Computed values

formula; symmetry; system; observed; functional; remark; result
Ti6MnIn2; P-62m; -; -; DFT (r2SCAN); -; "mean atoms-in-molecules (AIM) basin volume for Ti 13.8 Å^3; mean atoms-in-molecules (AIM) basin volume for Mn 22.0 Å^3; mean atoms-in-molecules (AIM) basin volume for In 28.4 Å^3"
Sr₃MnFeO₇; No. 107; -; -; r²SCAN+U; -; bulk elastic modulus 145 GPa
Ba₂Cd₂As₃; No. 12; -; -; r²SCAN+rVV10 and r²SCAN; -; "electron Fröhlich coupling constant 0.509; polaron binding energy E_pol (electron) 10 meV; polaron mass for electrons 0.26 mₑ; hole–LO-phonon Fröhlich coupling α_h 0.688; E_b (hole polaron) 14 meV; effective mass of the hole polaron 0.42 mₑ"
half-Heusler TiCoSn; -; -; -; HSE06+D3; -; ΔE_f -0.3 eV atom⁻¹
CrTiO₃; No. 1; -; -; r²SCAN+U; -; "electron effective mass for density of states calculations 11 mₑ; effective density of states for electrons at T = 300 K 9e+20 cm⁻³; energy of the next same-spin conduction band above the lowest conduction band 0.06 eV; hole effective mass 9.7 mₑ; valence-band density-of-states effective mass 15 mₑ; valence-band effective DOS at 300 K 1.4e+21 cm⁻³"
2H-silicon carbide; -; input structure: wurtzite (B4); "electronic permittivity 6.84 (2H, along c), refractive index 2.6686 (2H, at 500 nm); SiC (phase not stated): size of the birefringence 0.043 (visible)"; DFT (PBEsol); -; "softest optical mode frequency at q = 0 (negative if unstable) 253.3 cm-1; mean high-frequency relative permittivity 7.144; polarization-averaged long-wavelength refractive index 2.673; optical birefringence (extraordinary minus ordinary) 0.070"
CdBeSi2N4; I-4; -; -; AFQMC on the volume (with the RPA's size correction); -; "auxiliary-field QMC bulk modulus B 208 GPa; volume from auxiliary-field quantum Monte Carlo 10.12 Å3/atom; relative AFQMC correction to the equilibrium volume 0.2 %"
PaUSbN2; I4mm; -; -; DFT (r2SCAN); -; "U 5f orbital occupancy per atom 2.8; band center ε_5f − E_F of occupied U states -1.17 eV; Sb 5s orbital occupancy per atom 1.5; band center ε_5s − E_F of occupied Sb states -9.11 eV; Sb 5p orbital occupancy per atom 3.5; band center ε_5p − E_F of occupied Sb states -2.10 eV"
Ba₂YAg₅Se₆; No. 12; -; -; r²SCAN + SOC; -; "valence-band spin-splitting energy 0.00 meV; valence-band spin-splitting coefficient α 0.00 eV Å; spin splitting of the conduction band 0.00 meV; spin-splitting strength α in the conduction band 0.00 eV Å"
MoMn3Ga2C2; P3m1; double counting: fixed, bands: r2scan, kelvin: 600; -; r²SCAN+DMFT at 600 K with a fixed double counting; -; relative DMFT spectral weight of the magnetic ions at the poorer gap edge (taken as 0 for no gap or a gap set by a wide band) 0.00 %
SrVRuAs₂; No. 119; -; -; DFT (r2SCAN); -; "distance between the nearest ruthenium and arsenic atoms 2.48 Å; distance between the nearest vanadium and arsenic atoms 2.48 Å; distance between the nearest strontium and arsenic atoms 3.30 Å"
PbMnO2; R-3m; -; -; PBE+U; -; calculated k-mesh bandgap (can be wider than the actual bandgap, values under 0.1 eV given as 0) 0.28 eV
cubic perovskite lead zirconate; -; holes; -; HSE06 + SOC; -; "S (300 K, doping 1e+18 cm⁻³) 521 μV K⁻¹; S (300 K, doping 1e+19 cm⁻³) 326 μV K⁻¹; S (300 K, doping 1e+20 cm⁻³) 157 μV K⁻¹; S (300 K, doping 1e+21 cm⁻³) 104 μV K⁻¹"
antiperovskite Ca₃TlN; -; -; -; DFT (r2SCAN); -; "G 38 GPa; Young's modulus 92 GPa"
cristobalite-type boron phosphate; No. 82; -; -; DD-r²SCANH; -; E_g^dir − E_g (DD-r2SCANH) 0.34 eV
Np₂Cl₈F; No. 2; -; -; r²SCAN+rVV10; -; magnetisation μ_0M 0.19 T
eta′-Cu₆Sn₅; -; -; -; DFT (r2SCAN); without LO-TO splitting; top zone-centre optical mode 218 cm-1
CeNi₄PdH₇; No. 216; -; -; DFT (r2SCAN); -; "Ce 5d PDOS at E_F (states/eV/Ce atom) 0.069; Ce 4f PDOS at E_F (states/eV/Ce atom) 2.16; Ni 3d PDOS at E_F (states/eV/Ni atom) 0.099; Pd 4d PDOS at E_F (states/eV/Pd atom) 0.071; H 1s PDOS at E_F (states/eV/H atom) 0.013"
Sr₆Sb₃O₂; No. 139; -; -; r²SCAN+rVV10; -; N(E_F) including spin-orbit coupling 0.42 per eV per atom
Cu₃AgZn₂Si₂Te₈; No. 5; (010) biaxial strain, ε = +1%; -; DFT (r2SCAN); -; "energy at which optical absorption first reaches 10 per micrometre 1.458 eV; optical reflectance for 589 nm light 29.62 %; n at 589 nm 3.222; k at 589 nm 0.697; n at 193 nm 1.708; k at 193 nm 2.155"
KLuAgTe₃; No. 11; -; -; r²SCAN+rVV10; -; "Ag 4d PDOS at E_F (states/eV/Ag atom) 0.16; Lu 5d PDOS at E_F (states/eV/Lu atom) 0.12; Lu 4f PDOS at E_F (states/eV/Lu atom) 0.006; Te 5s PDOS at E_F (states/eV/Te atom) 0.004; Te 5p PDOS at E_F (states/eV/Te atom) 0.57"
amorphous W60Si20N20; -; -; -; DFT (r2SCAN); "a learned potential made the glass; this method failed its lab check"; "thermal conductivity (electronic + lattice) at 300 K 3.71 W/mK; thermal conductivity due to electrons at 300 K 3.23 W/mK; κ_ph at 300 K 0.48 W/mK"
Ba₂InSbSe₅; No. 36; Sn_Sb; -; hybrid DFT (HSE06); By its imaginary polar vibration the perfect crystal would distort at 0 K, and these numbers are for the undistorted form; "(1+/1-) charge transition level above the VBM 0.68 eV; (1+/1-) charge transition level below the CBM 0.80 eV"
ilmenite silver antimonate; -; -; "optical gap 2.5 eV (at room temperature, by spectroscopic ellipsometry, on a pressed pellet); AgSbO3 (Fd-3m): optical gap 2.3 eV (at room temperature, by spectroscopic ellipsometry, on a polished pressed pellet)"; r²SCANh; -; "calculated smallest direct band-gap energy E_g,dir 1.65 eV; calculated E_g (with SOC) 1.58 eV; volumetric mass density 6.72 g/cc; signed distance to the hull of all other phases (positive above) 25 meV atom⁻¹"